Compound; Symmetry; Case; expt.; Method; Remark; Average volume per atom [A^3/atom]
hafnium titanium sulfide HfTi₄S₁₀; P3̄m1; (0001) in-plane biaxial strain of +1.5%; -; rev-vdW-DF2; -; 20.0
PdH₂S₄O₁₄; P2₁/c; -; -; r²SCAN+rVV10; -; 12.0
strontium calcium vanadium oxide Sr₃Ca₃V₄O₁₄; Cmmm; -; -; GGA-PBEsol; -; 11.6
Al₃NAs₂; I4̄m2; (001) in-plane biaxial strain of +4.5%; -; DFT-LDA; -; 17.8
B₂SbAs; Cm; uniaxial strain ε = +3% along [100]; -; PET-OMAD-S (machine-learned potential); -; 15.9
Ti6TaAlC4; P-6m2; -; -; r²SCAN; -; 12.8
intermetallic Mg₄Pt₃Zn; I4/mmm; -; -; r²SCAN; -; 15.8
CdHgBe2Te4; P3m1; -; -; PET-MAD-S 1.6 (machine-learned potential); -; 28.8
germanium(II) bromide; P6₃mc; -; GeBr2 (P21/c): volume = 30.49 Å³/atom (diffraction); r²SCAN+rVV10; -; 29.1
CsNpAs₂O₈; P3̄; -; -; r²SCAN+U; -; 19.0
intermetallic FePt₃Ni₂; Cmmm; -; -; r²SCAN; -; 13.4
intermetallic Co₄NiAl₅; P4/mmm; -; -; HSE; -; 11.3
intermetallic Mg₂Ag₅Au; Pbam; -; -; r²SCAN; -; 17.4
caesium tellurite; P3̄; spin-restricted; -; r²SCAN; -; 26.6
C₂₀H₁₈; C2; -; volume = 9.16 Å³/atom (130 K, diffraction); rVV10; -; 8.7
TlMoOF₂; P4/mmm; -; -; vdW-DF-cx; doubtful; 14.5
anhydrite (anhydrous calcium sulfate); Cmcm; -; volume = 12.73 Å³/atom (diffraction); r²SCAN+rVV10; -; 12.5
gold cobalt sulfide AuCoS₂; R3̄m; -; -; GGA-PBEsol; -; 16.3
intermetallic MoCo₃; P6̄m2; -; MoCo3 (P63/mmc): volume = 11.69 Å³/atom (diffraction); GGA-PBEsol; -; 11.7
intermetallic LaYRu₄; R3m; -; -; r²SCAN; -; 18.4
manganese rhodium nitride Mn₂RhN; R3m; -; -; r²SCAN; -; 11.5
intermetallic Sc₂NiPd; P4/mmm; -; -; r²SCAN; -; 16.7
strontium lanthanum yttrium sulfide SrLaY₂S₄; P2/m; -; -; r²SCAN; -; 23.5
intermetallic CaMgPd; Pnma; -; -; PET-OMAD-S (machine-learned potential); -; 21.8